Computed values

Within DFT-r2SCAN, hexagonal Sc$_{10}$Ge$_{3}$Si$_{3}$ in #189 is found to have an energy above hull of 0.0 meV/atom, a cohesive energy of 4.98 eV/atom, a states at Fermi level of 0.56 per eV per atom, an unenhanced Sommerfeld coefficient of 21.1 mJ/(mol K²) and a density of 3.93 g/cm³. orthorhombic WUC$_{2}$ in #62 was studied in DFT-r2SCAN, where its energy above hull equals 0.0 meV/atom, its cohesive energy equals 7.54 eV/atom, its states at Fermi level equals 0.56 per eV per atom, its unenhanced Sommerfeld coefficient equals 5.28 mJ/(mol K²), its density equals 14.58 g/cm³ and its formation energy with spin-orbit coupling equals -0.414 eV/atom. Within DFT-r2SCAN, cubic Fe$_{7}$Zr$_{4}$Si$_{6}$ in #229 is found to have an energy above hull of 80 meV/atom, a cohesive energy of 5.41 eV/atom, a states at Fermi level of 0.42 per eV per atom, an unenhanced Sommerfeld coefficient of 16.8 mJ/(mol K²) and a density of 6.36 g/cm³. Experiment gives LaAs (Fm-3m) a cohesive energy of 1039 kJ/mol (heats of formation). Within r²SCAN+rVV10, B2 LaAs is found to have an energy above hull of 382 meV/atom, a cohesive energy of 5.10 eV/atom, a states at Fermi level of 0.26 per eV per atom, an unenhanced Sommerfeld coefficient of 1.24 mJ/(mol K²) and a density of 6.87 g/cm³. hexagonal Ga$_{2}$CaBaSi$_{2}$ in #194 was studied in DFT-r2SCAN, where its energy above hull equals 5 meV/atom, its cohesive energy equals 3.73 eV/atom, its states at Fermi level equals 0.37 per eV per atom, its unenhanced Sommerfeld coefficient equals 5.28 mJ/(mol K²) and its density equals 4.29 g/cm³. Within DFT-r2SCAN, BiTiS2 in P2/c is found to have an energy above hull of 33 meV/atom, a cohesive energy of 4.31 eV/atom, a states at Fermi level of 0.56 per eV per atom, an unenhanced Sommerfeld coefficient of 5.24 mJ/(mol K²), a density of 6.05 g/cm³ and a formation energy with spin-orbit coupling of -1.096 eV/atom. orthorhombic IrNi$_{2}$Mg in #65 was studied in DFT-r2SCAN, where its energy above hull equals 106 meV/atom, its cohesive energy equals 4.65 eV/atom, its states at Fermi level equals 0.85 per eV per atom, its unenhanced Sommerfeld coefficient equals 8.04 mJ/(mol K²), its density equals 10.99 g/cm³ and its formation energy with spin-orbit coupling equals -0.121 eV/atom. monoclinic ULi$_{2}$Te$_{3}$ in #12 was studied in r²SCAN+rVV10, where its energy above hull equals 36 meV/atom, its cohesive energy equals 3.87 eV/atom, its states at Fermi level equals 0.17 per eV per atom, its unenhanced Sommerfeld coefficient equals 2.40 mJ/(mol K²) and its density equals 6.25 g/cm³. monoclinic PtLa$_{6}$Se$_{3}$S$_{2}$ in #12 was studied in r²SCAN+rVV10, where its energy above hull equals 19 meV/atom, its cohesive energy equals 5.96 eV/atom, its states at Fermi level equals 0.50 per eV per atom, its unenhanced Sommerfeld coefficient equals 14.0 mJ/(mol K²), its density equals 6.76 g/cm³ and its formation energy with spin-orbit coupling equals -2.145 eV/atom. Within DFT-r2SCAN, cubic InTi$_{3}$ in #221 is found to have an energy above hull of 0.0 meV/atom, a cohesive energy of 4.31 eV/atom, a states at Fermi level of 0.58 per eV per atom, an unenhanced Sommerfeld coefficient of 5.44 mJ/(mol K²) and a density of 5.74 g/cm³. Experiment gives Cu2Lu (Imma) a Sommerfeld coefficient of 5.7 mJ/(mol K²) (from 1.5 to 300 K, from the heat capacity, on a polycrystal). Within DFT-r2SCAN, orthorhombic Cu$_{2}$Lu in #74 is found to have an energy above hull of 0.0 meV/atom, a cohesive energy of 4.31 eV/atom, a states at Fermi level of 0.51 per eV per atom, an unenhanced Sommerfeld coefficient of 3.63 mJ/(mol K²) and a density of 10.08 g/cm³. Within r²SCAN+rVV10, orthorhombic La$_{3}$GeTe$_{2}$ in #71 is found to have an energy above hull of 14 meV/atom, a cohesive energy of 5.27 eV/atom, a states at Fermi level of 0.36 per eV per atom, an unenhanced Sommerfeld coefficient of 5.16 mJ/(mol K²), a density of 6.27 g/cm³ and a formation energy with spin-orbit coupling of -1.641 eV/atom. Within DFT-r2SCAN, tetragonal W$_{2}$VTa$_{3}$ in #123 is found to have an energy above hull of 52 meV/atom, a cohesive energy of 7.48 eV/atom, a states at Fermi level of 0.92 per eV per atom, an unenhanced Sommerfeld coefficient of 12.96 mJ/(mol K²), a density of 15.96 g/cm³ and a formation energy with spin-orbit coupling of -0.067 eV/atom. Within r²SCAN+rVV10, monoclinic Th$_{2}$Ce$_{2}$Te$_{7}$ in #8 is found to have an energy above hull of 13 meV/atom, a cohesive energy of 5.09 eV/atom, a states at Fermi level of 0.03 per eV per atom, an unenhanced Sommerfeld coefficient of 0.7 mJ/(mol K²), a density of 7.56 g/cm³ and a formation energy with spin-orbit coupling of -1.547 eV/atom. monoclinic ZrPdBaSe$_{3}$ in #11 was studied in r²SCAN+rVV10, where its energy above hull equals 22 meV/atom, its cohesive energy equals 5.08 eV/atom, its states at Fermi level equals 0.06 per eV per atom, its unenhanced Sommerfeld coefficient equals 0.78 mJ/(mol K²) and its density equals 6.49 g/cm³. Within DFT-r2SCAN, tetragonal Zn$_{2}$Ir$_{2}$CaB in #123 is found to have an energy above hull of 38 meV/atom, a cohesive energy of 4.76 eV/atom, a states at Fermi level of 0.31 per eV per atom, an unenhanced Sommerfeld coefficient of 4.38 mJ/(mol K²), a density of 9.86 g/cm³ and a formation energy with spin-orbit coupling of -0.502 eV/atom. Measurements on Ti2P (phase not stated) find a density of 4.67 g/cm³ (X-ray). Within DFT-r2SCAN, orthorhombic Ti$_{2}$P in #62 is found to have an energy above hull of 0.0 meV/atom, a cohesive energy of 5.42 eV/atom, a states at Fermi level of 0.80 per eV per atom, an unenhanced Sommerfeld coefficient of 5.64 mJ/(mol K²) and a density of 4.77 g/cm³. orthorhombic Rh$_{6}$HfSc$_{5}$ in #65 was studied in DFT-r2SCAN, where its energy above hull equals 0.0 meV/atom, its cohesive energy equals 5.98 eV/atom, its states at Fermi level equals 0.49 per eV per atom, its unenhanced Sommerfeld coefficient equals 13.8 mJ/(mol K²), its density equals 8.46 g/cm³ and its formation energy with spin-orbit coupling equals -1.052 eV/atom. Within DFT-r2SCAN, rhombohedral Ga$_{2}$Ni$_{7}$Sc$_{3}$ in #166 is found to have an energy above hull of 34 meV/atom, a cohesive energy of 4.70 eV/atom, a states at Fermi level of 0.69 per eV per atom, an unenhanced Sommerfeld coefficient of 19.4 mJ/(mol K²) and a density of 6.99 g/cm³. Within DFT-r2SCAN, CaNiAs2 in I4/mmm is found to have an energy above hull of 49 meV/atom, a cohesive energy of 3.87 eV/atom, a states at Fermi level of 0.50 per eV per atom, an unenhanced Sommerfeld coefficient of 4.68 mJ/(mol K²) and a density of 5.38 g/cm³. orthorhombic Au$_{3}$Eu in #63 was studied in DFT-r2SCAN, where its energy above hull equals 0.0 meV/atom, its cohesive energy equals 3.79 eV/atom, its states at Fermi level equals 0.47 per eV per atom, its unenhanced Sommerfeld coefficient equals 4.40 mJ/(mol K²), its density equals 14.02 g/cm³ and its formation energy with spin-orbit coupling equals -0.682 eV/atom. monoclinic GaMg$_{2}$Ca$_{8}$ in #12 was studied in DFT-r2SCAN, where its energy above hull equals 46 meV/atom, its cohesive energy equals 2.19 eV/atom, its states at Fermi level equals 0.93 per eV per atom, its unenhanced Sommerfeld coefficient equals 24.1 mJ/(mol K²) and its density equals 1.88 g/cm³. Within DFT-r2SCAN, Sr2Ge2Si in C2/m is found to have an energy above hull of 55 meV/atom, a cohesive energy of 3.74 eV/atom, a states at Fermi level of 0.29 per eV per atom, an unenhanced Sommerfeld coefficient of 3.40 mJ/(mol K²) and a density of 4.43 g/cm³. Ti$_{2}$CrIr in Fm$\bar{3}$m was studied in DFT-r2SCAN, where its energy above hull equals 7 meV/atom, its cohesive energy equals 5.57 eV/atom, its states at Fermi level equals 0.66 per eV per atom, its unenhanced Sommerfeld coefficient equals 6.20 mJ/(mol K²), its density equals 9.79 g/cm³ and its formation energy with spin-orbit coupling equals -0.581 eV/atom. tetragonal OsGa$_{2}$O$_{6}$ in #136 was studied in DFT-r2SCAN, where its energy above hull equals 36 meV/atom, its cohesive energy equals 5.02 eV/atom, its states at Fermi level equals 0.25 per eV per atom, its unenhanced Sommerfeld coefficient equals 5.22 mJ/(mol K²), its density equals 7.70 g/cm³ and its formation energy with spin-orbit coupling equals -1.603 eV/atom. Within DFT-r2SCAN, orthorhombic Pd$_{2}$SrBaAs$_{4}$ in #38 is found to have an energy above hull of 8 meV/atom, a cohesive energy of 3.84 eV/atom, a states at Fermi level of 0.30 per eV per atom, an unenhanced Sommerfeld coefficient of 5.60 mJ/(mol K²) and a density of 6.69 g/cm³. Within DFT-r2SCAN, orthorhombic NbTa$_{3}$ in #63 is found to have an energy above hull of 8 meV/atom, a cohesive energy of 7.57 eV/atom, a states at Fermi level of 1.33 per eV per atom, an unenhanced Sommerfeld coefficient of 12.48 mJ/(mol K²), a density of 14.62 g/cm³ and a formation energy with spin-orbit coupling of -0.002 eV/atom. orthorhombic NbMnCuS$_{4}$ in #74 was studied in DFT-r2SCAN, where its energy above hull equals 41 meV/atom, its cohesive energy equals 4.55 eV/atom, its states at Fermi level equals 0.36 per eV per atom, its unenhanced Sommerfeld coefficient equals 5.88 mJ/(mol K²) and its density equals 4.37 g/cm³. LaPd4Au2 in I4/mmm was studied in DFT-r2SCAN, where its energy above hull equals 20 meV/atom, its cohesive energy equals 4.44 eV/atom, its states at Fermi level equals 0.37 per eV per atom, its unenhanced Sommerfeld coefficient equals 6.16 mJ/(mol K²), its density equals 12.45 g/cm³ and its formation energy with spin-orbit coupling equals -0.566 eV/atom. Experimentally, PdTe2 (CdI2 type, P-3m1) has a density of 8.29 g/cm³ (polycrystal). Experimentally, PdTe2 (P-3m1) has a formation enthalpy of -75.75 kJ/mol (298.15 K, solution calorimetry). Experimentally, PdTe2 (P-3m1) has a Sommerfeld coefficient of 6 mJ/(mol K²) (from 0.4 to 3 K, from the normal state's heat capacity, on a single crystal). Within r²SCAN+rVV10, orthorhombic PdTe$_{2}$ in #36 is found to have an energy above hull of 33 meV/atom, a cohesive energy of 3.47 eV/atom, a states at Fermi level of 0.45 per eV per atom, an unenhanced Sommerfeld coefficient of 3.18 mJ/(mol K²), a density of 7.81 g/cm³ and a formation energy with spin-orbit coupling of -0.314 eV/atom. Y6Fe2Ge in Immm was studied in DFT-r2SCAN, where its energy above hull equals 117 meV/atom, its cohesive energy equals 4.38 eV/atom, its states at Fermi level equals 0.52 per eV per atom, its unenhanced Sommerfeld coefficient equals 11.07 mJ/(mol K²) and its density equals 5.22 g/cm³. orthorhombic HfSc$_{3}$ in #44 was studied in DFT-r2SCAN, where its energy above hull equals 38 meV/atom, its cohesive energy equals 4.57 eV/atom, its states at Fermi level equals 0.95 per eV per atom, its unenhanced Sommerfeld coefficient equals 9.00 mJ/(mol K²), its density equals 5.43 g/cm³ and its formation energy with spin-orbit coupling equals 0.033 eV/atom.